compound, space group, case, method, result, measured
Cu2HfS3, P21/m, "(010) surface, 9.1 Å film", r2SCAN+D3(BJ), calculated smallest direct gap 0.556 eV, -
CdAs2 (cadmium diarsenide), "I4_122, no. 98", uniaxial strain ε = -0.8% along [001], HSE06, calculated smallest direct gap 1.533 eV; strain energy Es 0.319 meV/atom; stress along the uniaxial loading direction (positive for tension) -0.521 GPa, -
SbGaSO6, P312, -, LDA, calculated smallest direct gap 1.601 eV, -
stannite InMn2CuSe4, -, uniaxial strain ε = -1% along [110], HSE06, calculated smallest direct gap 1.892 eV; reciprocal of the direction-averaged inverse hole effective mass 0.589 m_0; largest atomic spin magnetic moment 4.508 μB; strain energy Es 0.407 meV/atom; stress along the uniaxial loading direction (positive for tension) -0.522 GPa, -
K4Cs2I5Br, "Amm2, no. 38", strained +3.6% in shear between [001] and [010], HISS+SOC, calculated smallest direct gap 4.830 eV; reciprocal of the direction-averaged inverse hole effective mass 1.032 m_0; strain energy Es 0.493 meV/atom; stress in shear 0.107 GPa, -
Ag2KAsCl6, "R-3, no. 148", -, M06-HF, calculated smallest direct gap 8.746 eV, -
SrSiF, "R-3m, no. 166", -, HSEsol, calculated smallest direct gap 1.848 eV; reciprocal of the direction-averaged inverse hole effective mass 1.194 m_0, -
ZnCdGe2O6, "C2/c, no. 15", -, r²SCAN, calculated smallest direct gap 2.875 eV, -
CsGeTaS5, "P-1, no. 2", under an applied pressure of 2 GPa, r²SCAN, calculated smallest direct gap 1.111 eV, -
β-gallium oxide, -, "(001)-plane biaxial strain: -4.5%, cell clamped out of plane", HSE06, calculated smallest direct gap 4.879 eV, "unstrained Ga2O3 (β, C2/m): smallest direct gap 4.9 eV (ARPES)"
GeS (germanium monosulfide), "P3m1, no. 156", (0001) in-plane biaxial strain of +2%, OFR2, calculated smallest direct gap 1.461 eV, "unstrained GeS (Pnma): smallest direct gap 1.7 eV (single crystal, 20 K, photoreflectance)"
HgCdTl4Si2S8, "P-42m, no. 111", -, HSE06, calculated smallest direct gap 1.789 eV; reciprocal of the direction-averaged inverse hole effective mass 0.776 m_0; median ħω of optical transitions 5.651 eV, -